{"compound": "tetragonal Ti2VPd12", "space_group": "I4/m, no. 87", "method": "DFT (r2SCAN)", "net magnetic moment μ [μB/atom]": 0.2}
{"compound": "rhombohedral Ir3Se8", "space_group": "R-3, no. 148", "method": "DFT (r2SCAN)", "net magnetic moment μ [μB/atom]": 0.0}
{"compound": "hexagonal BiMnO3", "space_group": "P63cm, no. 185", "method": "r²SCAN+rVV10", "remark": "the magnetic order is undecided", "net magnetic moment μ [μB/atom]": 0.3, "experimental value": "BiMnO3 (monoclinic distorted perovskite, C2/c): saturation moment per atom = 0.784 μB (magnetization)"}
{"compound": "MnFe3Ni12", "space_group": "P4/mmm", "method": "hybrid DFT (HSE06)", "net magnetic moment μ [μB/atom]": 1.5}